First-principles data

crystal, space group, system, theory, remark, result, observed
fluorite CdF2, Fm-3m, -2.25% uniaxial strain along [111], PBEsol+D3, -, "energy relative to the unstrained cell 1.717 meV/atom; uniaxial stress, positive in tension -1.917 GPa", -
monoclinic Ga₂S₃, Cc, -, DFT (PBEsol), without LO-TO splitting, top optical phonon 393 cm⁻¹, "highest zone-centre phonon 407 cm⁻¹ (powder, Raman scattering)"
intermetallic NiRh₅Pt₄, P4/mmm, -, r2SCAN meta-GGA, -, computed band gap with spin-orbit coupling 0.00 eV, -
Sc2NiIrIn4, Amm2, -, r2SCAN meta-GGA, -, plasma frequency 3.76 eV; rms Fermi velocity 4.48 ×10⁵ m/s; resistivity times mean free path 16.6 ×10⁻¹⁶ Ω m²; lowest plasma frequency 3.22 eV; highest plasma frequency 4.40 eV; resistivity times mean free path along best axis 12.9 ×10⁻¹⁶ Ω m², -
PdSe₂Cl₆, C2/c, -, r²SCAN+rVV10, -, electron mass (along c) 0.52 m_e; electron mass (normal to the bc plane) 1.9 m_e; electron mass (along b) 43 m_e, -
Ba2In2O5, Ima2, at 600 K, r2SCAN meta-GGA, -, lattice thermal conductivity (a) 1.6 W/(m K); lattice thermal conductivity (b) 1.5 W/(m K); lattice thermal conductivity (c) 1.6 W/(m K), -
zirconium ruthenium iodide ZrRuI₆, P31m, at T = 300 K, r²SCAN+rVV10, -, median speed (heat carriers along the worst direction) 0.81 km/s; median lifetime (heat carriers along the worst direction) 19 ps, -
TaNbMo2, F-43m, -, r2SCAN meta-GGA, -, "electrons per atom (filled shells, Ta 5d) 3.9; band centre from the Fermi level (filled shells, Ta 5d) -1.97 eV; electrons per atom (filled shells, Nb 4d) 4.3; band centre from the Fermi level (filled shells, Nb 4d) -2.01 eV; electrons per atom (filled shells, Mo 4d) 5.2; band centre from the Fermi level (filled shells, Mo 4d) -2.19 eV", -
tetragonal BaWO₄, -, "ε_biax = -3% in the (001) plane, all other strains zero", r2SCAN meta-GGA, -, static permittivity 8.9, "unstrained BaWO4 (scheelite, I41/a): static permittivity 8.1 (ceramic, microwave frequency)"
ordered CuIn₀.₅Al₀.₅Te₂, I4̄2m, missing Cu atom (v_Cu), DD-RSH-CAM, -, transition level above valence band (0/-1) 0.05 eV; transition level below conduction band (0/-1) 1.43 eV, -
C18H26N2Se2Sn, C2, -, r²SCAN+rVV10, -, field gradient Vzz (Se) 40.1 ×10²¹ V/m²; field gradient's asymmetry (Se) 0.72, -
Zr₃IBr₇, P3m1, -, HSE06 hybrid DFT, -, computed band gap 1.39 eV, -